Computed values

IrLaC2 (space group Amm2)
functional: r2SCAN
states at the Fermi level: 0.17 per eV per atom

MnCu4In3 (space group P3m1), on the lattice of AgCu4In3
functional: r2SCAN
mean distance to the nearest neighbour: 2.645 Å
mean distance from the Mn site to its 12 nearest neighbours: 2.821 Å

VPt2Se4Te2 (space group C2/m)
functional: rVV10
lowest optical phonon at the zone centre (negative if imaginary): -70.11 cm⁻¹

W2Nb3 (space group C2/m)
functional: PET-OMat-S (machine-learned potential)
bulk modulus: 214 GPa

ZnIrTi4 (space group P4/mmm)
functional: r2SCAN
mean Bader charge (Ti): 0.73 e
mean Bader charge (Ir): -1.83 e
mean Bader charge (Zn): -1.10 e

3R-MoSeS (space group R3m)
functional: r2SCAN with spin–orbit coupling
valence spin splitting: 0.00 meV
conduction spin splitting: 32 meV

InLaBa (space group P4/nmm)
functional: r2SCAN
formation energy: -0.46 eV/atom

CaMgZn11 (space group C2/m)
functional: r2SCAN
states at the Fermi level per eV per atom of its element (Ca 3d): 0.62
states at the Fermi level per eV per atom of its element (Zn 3d): 0.006

Al3Cr (space group I4/mmm), compare: mixture
functional: RPBE against the same mixture relaxed again
energy in RPBE above the mixture of its competing phases: -57 meV per atom

strontium titanium oxide (space group P21/m)
functional: r2SCAN
mean Bader charge (Sr): 1.65 e
mean Bader charge (Ti): 2.25 e
mean Bader charge (O): -1.30 e

Al2SrAs2 (space group R-3m)
functional: r2SCAN+rVV10
vibrational free energy (50 K): 36 meV/atom
vibrational free energy (100 K): 32 meV/atom
vibrational free energy (200 K): 15 meV/atom
vibrational free energy (298 K): -12 meV/atom
vibrational free energy (600 K): -138 meV/atom
vibrational free energy (1000 K): -363 meV/atom

hcp Al (space group P63/mmc), +1.6% uniaxial strain along [0001]
functional: HISS
volume: 16.4 Å³/atom
experiment: unstrained Al (Fm-3m): volume 16.41 Å³/atom (diffraction)

BaNb2O11P2 (space group R-3c)
functional: HSE06
electronic permittivity: 3.56
refractive index: 1.89
birefringence: 0.075
reflectance below the gap: 0.094
electronic polarisability: 24.3 Å³ per formula unit

BaHgSe2 (space group Pmc21), Se vacancy, site 2a at 0 0.23 0.62
functional: r2SCAN+rVV10 with HSE06 band edges
remark: further charges may be stable
zero phonon line (electron capture at charge +1): 0.81 eV
relaxation energy (electron capture at charge +1): 0.52 eV

CuCsS4 (space group P212121)
functional: r2SCAN+rVV10
vibrational free energy (50 K): 35 meV/atom
vibrational free energy (100 K): 30 meV/atom
vibrational free energy (200 K): 9 meV/atom
vibrational free energy (298 K): -22 meV/atom
vibrational free energy (600 K): -159 meV/atom
vibrational free energy (1000 K): -399 meV/atom

CuYCaTeSe2 (space group Cmcm), selenium-site nitrogen (N_Se)
functional: HSE06
transition level above valence band (0/-1): 0.03 eV
transition level below conduction band (0/-1): 1.44 eV

NiPt8Cu2 (space group C2/m)
functional: r2SCAN
field gradient Vzz (Ni): 3.47 ×10²¹ V/m²
field gradient's asymmetry (Ni): 0.79
quadrupole coupling size (Ni): 13.6 MHz
highest NQR line (Ni): 7.46 MHz
field gradient Vzz (Cu): 0.89 ×10²¹ V/m²
field gradient's asymmetry (Cu): 0.87

Al6Ni5Fe (space group Cmmm)
functional: r2SCAN
states at the Fermi level: 0.36 per eV per atom

GaSc5Te4 (space group I4/m)
functional: r2SCAN+rVV10
shear modulus: 41 GPa
Young's modulus: 102 GPa

Sr2Cu2CdO2S2 (space group I4/mmm)
functional: r2SCAN
hole mass (harmonic mean over directions): 0.597 m_e

MoMnN2 (space group P63/mmc)
functional: PBEsol
remark: not the ground state; without LO-TO splitting
highest zone-center phonon: 600 cm-1

PaCoLiO4 (space group Imma)
functional: r2SCAN+U shifted to the HSE06 gap
refractive index at 589 nm (along a): 1.88
refractive index at 589 nm (along b): 2.04
refractive index at 589 nm (along c): 2.04

SrHfTiIr2 (space group I-4m2)
functional: r2SCAN
interband ε2 (3 eV): 11
interband ε2 (5 eV): 11

zinc telluride, tellurium self-interstitial (Te_i)
functional: HSE06
emission width at 300 K (electron capture at charge +1): 0.23 eV

Mo5Bi14O36 (space group C2), oxygen self-interstitial (O_i)
functional: r2SCAN with HSE06 band edges
remark: further charges may be stable
zero phonon line (electron capture at charge 0): 2.25 eV
relaxation energy (electron capture at charge 0): 1.15 eV
emission peak if radiative (electron capture at charge 0): 1.11 eV
emission width at 300 K (electron capture at charge 0): 0.67 eV

In6AsSb5 (space group Pmm2)
functional: vdW-DF
remark: doubtful: it includes the strain energy of another functional's geometry
formation energy: -0.12 eV/atom

Im-3m Nb(100) on P63/mmc ScAl3C3(10-10)
functional: r2SCAN+rVV10
shortest distance across: 2.17 Å
interface dipole: -0.174 eV

GaTi6C (space group R-3)
functional: r2SCAN
states at the Fermi level per eV per atom of its element (Ti 3d): 0.76
states at the Fermi level per eV per atom of its element (Ga 4s): 0.005
states at the Fermi level per eV per atom of its element (Ga 4p): 0.11
states at the Fermi level per eV per atom of its element (C 2p): 0.11

GaTbI (space group P-3m1), (0001) surface plane
functional: r2SCAN+D4
work function: 4.20 eV

PtCa2O4 (space group Pbam)
functional: r2SCAN
shear modulus: 63 GPa
Young's modulus: 164 GPa

AlHf4C2Sb (space group P-6m2)
functional: r2SCAN
field gradient Vzz (Al): -5.26 ×10²¹ V/m²
field gradient's asymmetry (Al): 0.00
quadrupole coupling size (Al): 18.6 MHz
highest NQR line (Al): 5.59 MHz
field gradient Vzz (C): 0.18 ×10²¹ V/m²
field gradient's asymmetry (C): 0.00

YMgPd2Ga2 (space group P-3m1)
functional: r2SCAN
bulk modulus: 99 GPa